Computed values

compound  space group  measured  method  remark  E_form [eV/atom]
NbPt  P2/m  -  DFT (r2SCAN)  -  -0.7
ZnH2C4O4  C2/c  -  DFT (r2SCAN)  -  -0.8
BaNi(CO3)2  R-3  -  r²SCAN+U  -  -2.0
FeInRhZr  F-43m  -  DFT (r2SCAN)  -  -0.4
CsCuS  P6_3/mmc  -  DFT (PBEsol)  -  -0.7
BiNb2O7  Pc  -  r²SCAN+rVV10  -  -2.4
Br6CdTa2  C2/m  -  rev-vdW-DF2  -  -0.9
F6NaNpRb  P-31c  -  DFT (r2SCAN)  -  -3.6
Tl3PaNp2S6  C2/m  -  r²SCAN+rVV10  -  -1.4
Ba5Nb4O15  P-3m1  -  HSEsol  -  -3.1
C4Ta3V  Pm-3m  -  TM  -  -0.6
beta-TaNO  P21/c  -  DFT (PBEsol)  -  -2.1
C15 Fe2Gd  -  formation enthalpy = -0.1202 eV/atom (298 K, solution calorimetry in molten Al)  DFT (r2SCAN)  -  0.0
GeLa4PTe2  Cmmm  -  DFT (PBEsol)  -  -1.4
Ra2Mn3Sb2O2  I4/mmm  -  DFT (r2SCAN)  -  -1.4
Co30P19Tm6  P-6  -  DFT (r2SCAN)  -  -0.8
Al15Ba2Mg2  R-3m  -  DFT (r2SCAN)  -  -0.1
As2Cu2Ti  P-3m1  -  r²SCAN+D3(BJ)+SOC  -  -0.4
Fr2O7P2Sr  C2/c  -  DFT (r2SCAN)  -  -2.7
Pd14AgAl  Amm2  -  DFT (r2SCAN)  -  -0.1
Ruddlesden-Popper Co3Nd4O10  P2_1/c  -  r²SCAN+U  -  -2.7
Cu2InTm2  P4/mbm  -  DFT (r2SCAN)  -  -0.5
As4Ni2Sr2TaTi  C222  -  DFT (LDA)  doubtful: it includes the strain energy of another functional's geometry  -0.8
FeIr4Al3  P4/mmm  -  DFT (r2SCAN)  -  -0.8